Calculated properties

Q: What does PBEsol give for a TiCo8(110) slab (No. 139) (thickness t = 10.5 Å)?
A: The net spin moment is 1.2 μB/atom.

Q: What does optB86b-vdW+U give for Mn2GeCl6 (No. 12) (spin spiral with a rotation angle of 90°)?
A: The net spin moment is 0.0 μB/atom.

Q: What does r2SCAN give for CuAg5 (No. 65)?
A: The net spin moment is 0.0 μB/atom.

Q: What does r2SCAN give for In2GeTe (I-42d)?
A: The net spin moment is 0.0 μB/atom.

In experiments on LiFePO4 (Pnma), the saturation moment per atom is 0.6286 μB (orthorhombic olivine, single crystal, in a saturating field, 5 K, pulsed-field magnetization).
Q: What does r²SCANh give for LiFePO4 (No. 62) (remark: in its own antiferromagnetic order)?
A: The net spin moment is 0.0 μB/atom.

Task: estimate the optB88-vdW result for FePt2Cd (No. 123).
Answer: net spin moment 0.9 μB/atom

Task: estimate the r2SCAN result for CsCl-type ScAg.
Answer: net spin moment 0.0 μB/atom

Q: What does r²SCAN+rVV10 give for ordered GaSb0.75As0.25 (No. 121)?
A: The net spin moment is 0.0 μB/atom.

Task: estimate the r2SCAN result for Y5Ru (No. 123).
Answer: net spin moment 0.0 μB/atom

Task: estimate the r²SCAN+U result for CsKUF6 (No. 149).
Answer: net spin moment 0.2 μB/atom

Task: estimate the r²SCANh result for La24YGa7O48 (No. 8).
Answer: net spin moment 0.0 μB/atom

Task: estimate the r²SCAN+U result for Tl2UCl6 (No. 14).
Answer: net spin moment 0.2 μB/atom

Q: What does r²SCAN+U give for MnOF (No. 12)?
A: The net spin moment is 0.0 μB/atom.

Task: estimate the rev-vdW-DF2 result for W2MoVTe8 (No. 156) (biaxially strained by +0.75% in the (0001) plane).
Answer: net spin moment 0.1 μB/atom

Task: estimate the r2SCAN result for Y2NiSi3 (No. 20).
Answer: net spin moment 0.0 μB/atom

Q: What does r2SCAN give for Nb3ZnN (No. 63)?
A: The net spin moment is 0.0 μB/atom.

Q: What does r2SCAN give for Na2CaOsO6 (No. 14)?
A: The net spin moment is 0.0 μB/atom.

Task: estimate the r²SCAN+U result for NaAg2CuF6 (No. 14).
Answer: net spin moment 0.2 μB/atom

Q: What does r²SCAN+U give for RbMn4O8 (No. 12)?
A: The net spin moment is 1.0 μB/atom.

Q: What does r²SCAN+U+rVV10 give for Hg3VO2F6 (No. 12)?
A: The net spin moment is 0.1 μB/atom.

Q: What does mBEEF give for Mg6MnAs2 (P3)?
A: The net spin moment is 0.4 μB/atom.

Task: estimate the r²SCAN+rVV10 result for NpBr4 (No. 12).
Answer: net spin moment 0.6 μB/atom

Task: estimate the r2SCAN result for GaN (R3m).
Answer: net spin moment 0.0 μB/atom

Task: estimate the r2SCAN result for Fe4Co8GaGe3 (No. 166).
Answer: net spin moment 1.4 μB/atom